DFT results

formula, symmetry, case, method, remark, result, experimental value
AlRu2Ta3, No. 123, -, vdW-DF-C09, -, DOS near EF (about ±0.2 eV) 0.689 states/eV per atom, -
β-O7P2Zn2, -, -, hybrid DFT (HSE06), -, average volume per atom 10.9 Å³ per atom, "O7P2Zn2 (C2/c): volume = 11.02 Å³/atom (350 K, diffraction)"
BaRuO2N, P4/mmm, -, r2SCAN+rVV10, -, average volume per atom 12.8 Å³ per atom, -
CoRuSi2, No. 123, -, PET-OMAD-S (machine-learned potential), without LO-TO splitting, highest phonon wavenumber at q = 0 (without LO–TO splitting) 472 cm^-1, -
Ag6BiKO8, No. 200, -, DFT (r2SCAN), -, heat of formation -0.50 eV atom⁻¹, -
Al2CuNi, No. 123, -, DFT (PBEsol), -, bulk modulus K 154 GPa, -
CsCl-type RuSi, Pm-3m, -, PET-OMat-S (machine-learned potential), -, average volume per atom 12.7 Å³ per atom, -
InScN2, P-4m2, -, MS2, -, conduction-band effective mass 0.26 m_0, -
Mn5F6, R-3m, -, r2SCAN+U, -, theoretical energy band gap 0.00 eV, -
HfI6Li2, No. 5, -, r2SCAN+rVV10, -, theoretical energy band gap 2.37 eV, -
Al2CaGa2, No. 139, -, DFT (PBEsol), -, electrical resistivity of a square nanowire 8 nm wide at 300 K 31.6 μΩ·cm, -
Ir7Sc4Si6, No. 229, -, DFT (PBE), -, average volume per atom 15.4 Å³ per atom, -
Co7Zn, No. 229, -, DFT (r2SCAN), -, crystal density 8.87 g/cc; cohesive energy of the solid 4.31 eV atom⁻¹; density of states at the Fermi level 0.64 per eV per atom, -
TeTiZr, No. 129, -, r2SCAN+rVV10, -, heat of formation -0.63 eV atom⁻¹, -
CdO4Sc2, No. 227, -, MACE-MPA-0 (machine-learned potential), -, GH 50.41 GPa; isotropic Young's modulus in the Voigt–Reuss–Hill (VRH) scheme 134.2 GPa; C11 171.4 GPa; C12 112.9 GPa; C44 72.58 GPa; isotropic Poisson ratio (VRH) 0.331, -
Pd2AgH2, I4/mmm, -, DFT (r2SCAN), -, crystal density 10.25 g/cc; formation energy ΔEcp relative to the most competing phases 25 meV/atom; density of states at the Fermi level 0.17 per eV per atom, -
Co2Fe3Mn, No. 164, -, DFT (r2SCAN), -, largest atomic magnetic moment 3.29 μ_B; saturation magnetic polarisation Js 2.47 T; abs((N_↑ − N_↓)/(N_↑ + N_↓)) at EF 62 %; E(lowest non-FM order) − E(FM) 136 meV per magnetic atom, -
AuCl, No. 141, -, DFT (r2SCAN), -, conduction-band effective mass 0.20 m_0, -
HfTe5, Cmcm, -, r2SCAN+rVV10, -, average volume per atom 33.6 Å³ per atom, volume = 32.95 Å³/atom (diffraction)
B2 CdLu, -, -, DFT (r2SCAN), -, electron-phonon resistivity at 300 K 15.7 μΩ·cm, -
LiCoPO4, Pna21, element: Li, r2SCAN+U, -, energy above hull after full Li removal 68 meV/atom, -
half-Heusler LuPtSb, No. 216, -, hybrid DFT (HSE06), -, theoretical energy band gap 0.42 eV, -
Cd3Mn2O5, No. 12, -, PBEsol+DMFT at 600 K, -, "minimum of the magnetic-ion character at the VBM and at the CBM (DMFT, 0 if gapless or if the gap is set by a wide band) 0.0 %; DMFT lasting moment m averaged over the Mn sites 4.9 μ_B", -
MoNb2Si6, No. 21, "under biaxial strain of -2.25% in the (001) plane, other dimensions fixed", DFT (PBEsol), -, theoretical energy band gap 0.00 eV, -